Within HSE03, tetragonal SrRu2Si2 (No. 139) is found to have a density of states within about 0.2 eV of the Fermi level of 0.196 states/eV per atom, a shear modulus (Hill average) of 69.79 GPa, a Young's modulus (Hill average) of 161.3 GPa, an elastic constant C11 of 249.5 GPa, an elastic constant C12 of 70.42 GPa and an elastic constant C13 of 29.25 GPa.

Within r²SCAN, gamma-WO3 is found to have an electronic permittivity of 5.32, a lowest optical vibration at Γ of 36 cm⁻¹ and a highest vibration at Γ, with the longitudinal shift of 1075 cm⁻¹. Experiment gives WO3 (P21/c) an electronic permittivity of 5 (300 K).

Within r²SCAN, the (100) surface of LaCu3Ru4O12 (Im-3) (ending in LaCu3O4 over 2 O) is found to have a work function of 3.54 eV.

Within r²SCAN, monoclinic Ca3Ni4Zn2 (No. 12) is found to have an interband ε2 (0.5 eV) of 58, an interband ε2 (0.75 eV) of 29, an interband ε2 (1 eV) of 24, an interband ε2 (1.25 eV) of 22, an interband ε2 (1.5 eV) of 19 and an interband ε2 (2 eV) of 14.

Within r²SCAN+rVV10 and r²SCAN, orthorhombic Rb4Al2S5 (No. 33) is found to have a largest longitudinal e of 0.18 C/m², a size of hydrostatic d of 1.3 pC/N, a largest clamped film e31f of 0.31 C/m² and a largest harvesting figure of 1.4 GPa.

Within r²SCAN, tetragonal NbP2S8 (No. 118) (remark: signs depend on the cell's orientation) is found to have a second-harmonic coefficient (d31) of -1.74 pm/V.

triclinic MgV3O6 (No. 1) was studied in r²SCAN+U and HSE06 (remark: signs depend on the cell's orientation), where its piezoelectric stress coefficient (e31) equals 0.28 C/m², its piezoelectric stress coefficient (e32) equals 0.98 C/m², its piezoelectric stress coefficient (e33) equals 0.66 C/m², its piezoelectric stress coefficient (e34) equals 0.03 C/m², its piezoelectric stress coefficient (e35) equals -0.52 C/m² and its piezoelectric stress coefficient (e36) equals 0.07 C/m².

hexagonal Zr2PdN (No. 194) was studied in HISS, where its density of states within about 0.2 eV of the Fermi level equals 0.609 states/eV per atom.

Within r²SCAN, TaNb6In (Pm-3) is found to have a bulk modulus of 174 GPa.

rhombohedral Hf6CSb (No. 148) was studied in HSE, where its volume equals 20.2 Å³ per atom.

L10 IrMn (No. 123) (+1.8% shear strain between [110] and [001]) was studied in HSE, where its net magnetic moment equals 0.00 μB per atom.

Within r²SCAN, CaSc2S4 (Pnma) is found to have an elastic constant (C44) of 49.7 GPa, an elastic constant (C55) of 33.0 GPa and an elastic constant (C66) of 34.3 GPa.

Mg5Pd (Pmma) was studied in r²SCAN, where its unscreened plasma energy of free electrons equals 6.07 eV, its least unscreened plasma energy over polarisations equals 5.82 eV, its lowest plasmon equals 10.65 eV, its plasmonic quality −ε1/ε2 at 633 nm equals 1.8, its sunlight absorbed by an opaque piece equals 17 % and its daylight through a 10 nm film equals 27 %.

Within r²SCAN+rVV10, orthorhombic Ba2YScS5 (No. 36) is found to have an electrons per atom (filled shells, Ba 5p) of 6.0, a band centre from the valence band top (filled shells, Ba 5p) of -11.75 eV, an electrons per atom (filled shells, Y 4d) of 1.8, an electrons per atom (filled shells, Sc 3d) of 1.6, an electrons per atom (filled shells, S 3p) of 5.1 and a band centre from the valence band top (filled shells, S 3p) of -1.65 eV.

Within AM05, trigonal MgGeN2 (No. 156) (-3% uniaxial strain along [0001]) is found to have a computed band gap of 0.27 eV. When MgGeN2 (Pna21) is measured, the band gap is 4.28 eV (film, optical transmittance).

Within r²SCAN, Y2HfN3 (P-3m1) is found to have a formation energy of -1.97 eV per atom.